Sr3Ba3As2PBr3 (Cm, monoclinic) (ε_biax = +2.4% in the (010) plane) was studied in GGA-PBEsol (remark: without LO-TO splitting), where its top zone-centre optical mode equals 212 cm⁻¹.

Within HSE, SiO4Se (P2_1/c, monoclinic) is found to have a computed band gap of 5.78 eV.

A neutral V vacancy in (VO)2P2O7 (Pbcn) (V-rich) was studied in r2SCAN+U, where its variation of the total magnetic moment equals 1 μB.

A (110) slab of CrSb2 (Pnnm, orthorhombic) (terminated by Sb over Sb and 2 Cr) was studied in r²SCAN, where its average surface stress (f_xx + f_yy)/2 (positive in tension) equals 1.4 N/m.

Within r²SCAN, IrRhAsO6 (P-31c, trigonal) is found to have a 4p-projected electron count per As site in the occupied bands of 1.1, a mean energy of the filled arsenic 4p states measured from the Fermi level of -7.49 eV, a 2p-projected electron count per O site in the occupied bands of 4.9 and a mean energy of the filled oxygen 2p states measured from the Fermi level of -4.96 eV.

ordered In0.4Ga0.6P (Cm, monoclinic) (-2.4% strain applied along the [010] axis) was studied in GGA-PBEsol, where its hole eff. mass (directional harmonic avg.) equals 0.185 m₀, its strain-induced change in total energy equals 4.752 meV/atom and its uniaxial normal stress (compression negative) equals -2.844 GPa.

Within r2SCAN with HSE06 band edges, Sb3Zr on amorphous HfO2 (remark: a learned potential made the glass; doubtful) is found to have a p-type Schottky barrier of 3.589 eV.

Ba4Bi3F17 (P1) was studied in r²SCAN, where its energy separation between the two highest valence bands equals 0.01 eV.

Within r2SCAN+rVV10, cubic BaMoO3(111) on a hexagonal Ru(0001) substrate is found to have an interfacial work of separation of 3.60 J/m², a shortest interatomic distance across the interface of 2.28 angstrom and a work function difference (BaMoO3 minus Ru) of -1.06 eV.

Within r²SCAN, PtPd4V5 (P4/mmm, tetragonal) is found to have a mean net atomic charge of V from Bader analysis of 0.99 e, a mean net atomic charge of Pd from Bader analysis of -0.95 e and a mean net atomic charge of Pt from Bader analysis of -1.13 e.

Within r2SCAN with the coupling to phonons, In2CuSe4 (I-4, tetragonal) is found to have a linear specific heat coefficient at the r2SCAN level of 15.59 mJ/(mol K²).

Within r²SCAN, Mn2VNb (P4/mmm, tetragonal) is found to have an elastic constant C11 of 153 GPa, an elastic constant C12 of 52.1 GPa, an elastic constant C13 of 51.0 GPa, an elastic constant C33 of 156 GPa, an elastic constant C44 of 60.1 GPa and an elastic constant C66 of 52.7 GPa.

Within r2SCAN+SOC, InPb2NaCl8 (P2/m, monoclinic) is found to have a valence-band spin splitting of 0.00 meV, a spin-splitting coefficient α_VB of 0.00 eV Å, a CB spin splitting of 0.00 meV and a conduction-band spin-splitting coefficient α of 0.00 eV Å.

Within r²SCAN, Al6Pd5Rh (Cmmm, orthorhombic) is found to have a mean net atomic charge of Rh from Bader analysis of -2.31 e, a mean net atomic charge of Pd from Bader analysis of -1.78 e and a mean net atomic charge of Al from Bader analysis of 1.87 e.

In4Al3P5Bi2 (R3m, rhombohedral) was studied in AM05 (remark: doubtful: it includes the strain energy of another functional's geometry), where its formation energy equals -0.10 eV per atom.

Within r²SCAN, Ba2PdCmO6 (Fm-3m) is found to have a formation energy of -2.35 eV per atom.

CuRhSc3 (Cmcm, orthorhombic) was studied in r²SCAN, where its shortest Sc–Rh bond length equals 2.75 angstrom and its shortest Sc–Cu bond length equals 2.77 angstrom.

Within r²SCAN, HoPt7Ge2 (I4/mmm) is found to have a cell volume per atom of 16.7 A^3/atom.

Within r²SCAN, a (011) slab of BaKPS4 (Pnma, orthorhombic) is found to have a surface ionization energy of 4.92 eV.

Ca6PS4 (Cmcm, orthorhombic) was studied in r²SCAN, where its bulk modulus K equals 53 GPa.

a-Ge34As20Se46 was studied in r²SCAN (remark: a learned potential made the glass), where its static k value equals 13.545.

Cu3PtHf2 (P4mm, tetragonal) was studied in r²SCAN, where its electronic density of states N(E_F) with SO coupling equals 0.32 per eV per atom and its spin-orbit-corrected cohesive energy E_coh equals 5.26 eV per atom.

Within r2SCAN+U, Mo2CrInO6 (R3, rhombohedral) is found to have a shear modulus μ of 74 GPa and an E of 197 GPa.

Within r²SCAN, a random substitutional alloy of Si0.333Ge2.667N4 (P6_3/m, hexagonal) is found to have a ΔH_mix of 3.0 meV/atom, a regular-solution interaction parameter of 0.071 eV per shared site, a density ρ of 5.08 g/cm3 and an excess volume relative to Vegard's law of -0.1 %.

Within r²SCAN, BeO (Pm-3n, cubic) is found to have an electric field gradient V_zz at Be of -0.26 ×10²¹ V/m², a (V_xx − V_yy)/V_zz at the Be site of 0.00, an absolute value of the nuclear quadrupole coupling constant of beryllium of 0.339 MHz, a highest pure quadrupole resonance frequency of beryllium of 0.169 MHz, an electric field gradient V_zz at O of -1.98 ×10²¹ V/m² and a (V_xx − V_yy)/V_zz at the O site of 0.00. In the lab, BeO (P63mc) shows a quadrupole coupling of 0.0394 MHz (for Be, for ⁹Be, by nuclear magnetic resonance, on a single crystal).

HfO2(101) (tetragonal zirconia type) covered by Cr(110) was studied in r2SCAN+rVV10 with HSE06 band edges, where its n-type Schottky barrier equals 2.00 eV.

PbBa8GeP2 (P4/mmm, tetragonal) (m/n superlattice, m = 1, n = 1) was studied in GGA-PBEsol, where its elastic stiffness coefficient c33 equals 53.57 GPa, its elastic stiffness coefficient c44 equals 5.40 GPa, its Poisson's ratio (Voigt–Reuss–Hill average) equals 0.332, its polycrystalline longitudinal sound velocity equals 2.788 km s⁻¹, its polycrystalline transverse sound velocity equals 1.397 km s⁻¹ and its elastic Debye temperature θ_D equals 136.6 K.

Within r²SCAN, GaRu3Ge2 (P-3m1, trigonal) is found to have a formation energy of -0.29 eV per atom.

Within PET-OMAD-S (machine-learned potential), TaHf2Cu6As6 (P-31m, trigonal) (ε_biax = +3% in the (11-20) plane) is found to have a strain-induced change in total energy of 11.77 meV/atom and a ⟨σ_∥⟩ (tension positive) of 3.835 GPa.

Within r2SCAN+rVV10, Tl3Sc2CrSe6 (C2/m) is found to have a net spin moment of 0.00 μB per atom.

Within r2SCAN+rVV10, a-Si0.82Al0.18O0.472N0.959 (remark: a learned potential made the glass) is found to have a density ρ of 2.957 g/cm3, an E of 211.073 GPa, an average cation coordination of 4.065, a mean bond distance of 1.742 angstrom and an energy of formation of -1.672 eV per atom.

AgSm3SiS7 (P6_3, hexagonal) was studied in r²SCAN (remark: signs depend on the cell's orientation), where its piezoelectric strain coefficient d14 equals 4.5 pC/N, its piezoelectric strain coefficient d15 equals 7.6 pC/N, its piezoelectric strain coefficient d31 equals 5.8 pC/N and its piezoelectric strain coefficient d33 equals -11.1 pC/N.